First-principles data

Compound; Symmetry; Case; lab value; Method; Result
PbCoLu; P-62m, No. 189; -; -; r2SCAN; "maximum local moment m_max 1.50 Bohr magnetons; μ_0M 0.09 T; unsigned degree of spin polarisation at E_F 12 %; lowest energy among non-FM spin configurations, referenced to FM -30 meV per magnetic atom"
KRb3O2; R3m, No. 160; -; -; HSE06; theoretical band-gap energy 2.69 eV
SnSi3O8; Cmmm; -; -; PBEsol; static k value 13.8
VTiCl6; R3, No. 146; -; -; r²SCAN+U; "maximum local moment m_max 2.28 Bohr magnetons; μ_0M 0.19 T; lowest energy among non-FM spin configurations, referenced to FM 3 meV per magnetic atom"
Al3Sb2As; I-4m2; -; -; PBEsol; "crystal density 4.080 g/cm³; nearest-neighbor distance averaged over all atoms 2.581 angstrom; lattice parameter a 4.253 angstrom; c 17.98 angstrom; average distance from the Sb site to its 4 nearest neighbors 2.646 angstrom"
V2BaOF6; Cc, No. 9; -; -; r2SCAN; "maximum local moment m_max 1.49 Bohr magnetons; μ_0M 0.36 T; lowest energy among non-FM spin configurations, referenced to FM 2 meV per magnetic atom"
2H-SnS2; -; -1.2% (0001) biaxial strain; -; r²SCAN+D3(BJ); mean atomic volume 22.6 Å³/atom
Pt2LaCaSb2; P-3m1, No. 164; -; -; r2SCAN; magnetization M 0.00 μ_B/atom
Cd3Zn2S4Te; I-4m2, No. 119; neutral Te-on-Zn antisite defect (TeZn), 30 atoms per supercell; -; LDA; "theoretical largest eigenvalue gap in the neighborhood of the Fermi level 0.645 eV; theoretical E_gap (HOMO-LUMO) 0.645 eV"
TiBa4SiO8; F222, No. 22; -; -; r2SCAN; mean atomic volume 51.6 Å³/atom
Zn4HgS5; R3m, No. 160; -; -; PBEsol; theoretical minimum direct energy gap 0.857 eV
NaN3; R-3m; +3% uniaxial strain along [11-20], other dimensions held; -; PBEsol; "nearest-neighbor distance averaged over all atoms 1.515 angstrom; shortest Na–neighbor distance in the first coordination shell 2.510 angstrom; longest Na–neighbour distance in the first coordination sphere 2.538 angstrom"
GaLiRb2F6; R-3m, No. 166; -; -; r2SCAN; "crystal density 4.30 g/cm³; energy above the convex hull of competing phases -18 meV/atom; atomisation energy per atom 4.22 eV/atom"
gamma-Rh2SrAs2; -; -; -; r2SCAN; "crystal density 7.39 g/cm³; energy above the convex hull of competing phases -25 meV/atom; atomisation energy per atom 4.57 eV/atom; DOS at E_F 0.63 per eV per atom"
Sr; Fm-3m, No. 225; -; volume 56.32 Å³/atom (diffraction); PET-OMAD-S (machine-learned potential); mean atomic volume 52.0 Å³/atom
Cs4BaI6; P4/mmm; -; -; r²SCAN+rVV10; formation energy -1.83 eV/atom
Al2CdPt3; P6/mmm, No. 191; -; -; r2SCAN; magnetization M 0.00 μ_B/atom
cubic ZnTe; -; 0.5 GPa; ZnTe (F-43m) at ambient pressure: band gap 2.29 eV (298 K); HSE06@PBE; theoretical band-gap energy 2.25 eV
Al3NAs2; I-4m2, No. 119; -; -; HSE06@PBE; theoretical minimum direct energy gap 1.039 eV
Na5Pb3Sb; P63/mcm; -; -; r²SCAN, from the optical spectrum; conduction-electron plasma energy 3.10 eV
Rb2NaAlSb2; Ibam; -; -; a fit to the RPA's screening (on r²SCAN's bands); range-separation parameter μ 1.07 Å⁻¹
YOs3B2; P6/mmm; -; -; PBE; "crystal density 13.97 g/cm³; atomisation energy per atom 7.31 eV/atom; DOS at E_F 0.48 per eV per atom"
CsSbBr6; R-3m, No. 166; -; -; HSE06; theoretical band-gap energy 1.09 eV
Bi3Th5Sb; P6_3/mcm, No. 193; -; -; PBEsol, Reuss's bound at 300 K; bulk modulus in the Reuss approximation at 300 K calculated with the PBEsol functional 80.4 GPa
Ti3TaC4; Pm-3m; -; -; r2SCAN; magnetization M 0.00 μ_B/atom
α-AlCuCl4; -; -; -; r²SCAN+rVV10; formation energy -1.44 eV/atom
Li2CsSb; Pmmn, No. 59; temperature: 300; -; Boltzmann equation in PET-MAD, on a structure that the potential relaxed and DFT didn't; "orientationally averaged κ_ph at T = 300 K from the BTE with MLIP force constants 1.16 W m⁻¹ K⁻¹; MLIP-BTE lattice thermal conductivity κ_L in the best-conducting direction at 300 K 1.86 W m⁻¹ K⁻¹; κ_L along the lowest-κ direction at 300 K (MLIP, BTE) 0.48 W m⁻¹ K⁻¹; κ_ph anisotropy ratio (max/min, 300 K, MLFF + BTE) 3.88; isotropic average of κ_l at 300 K in the absence of isotopic disorder (MLFF-based Boltzmann transport calculation) 1.18 W m⁻¹ K⁻¹; average phonon linewidth as a percentage of frequency at 300 K from a BTE calculation with a machine learning potential (MLP) 4.0 %"
SrMg2Sb2; C2/m; -; -; PET-OMAD-S (machine-learned potential); bulk elastic modulus 38 GPa
ZnLiRbSe2; I-4m2, No. 119; -; -; HSEsol; "theoretical minimum vertical gap between the valence and conduction bands 2.91 eV; crystal density 4.44 g/cm³; energy above the convex hull of competing phases -37 meV/atom"
RhPS; P213; -; -; a calculation of effective masses (r²SCAN on HSE06's structure, without spin-orbit coupling); "average effective mass of holes with the r²SCAN functional 0.45 m_e; conduction-band density of states effective mass 8.79 m_e; lightest principal electron mass 1.51 m_e; m*_e along the heaviest axis 1.51 m_e; energy separation to the next conduction band at the CBM 0.52 eV; valence-band DOS effective mass 2.46 m_e"
SnPd6Sr; P4/mmm, No. 123; -; -; r2SCAN; formation energy -0.43 eV/atom
NbTaK2O6; Cm, No. 8; -; KTa0.5Nb0.5O3 (alloy): band gap 3.6 eV; HSE06; "theoretical minimum vertical gap between the valence and conduction bands 3.81 eV; bandgap calculated with spin–orbit coupling (SOC) 3.51 eV"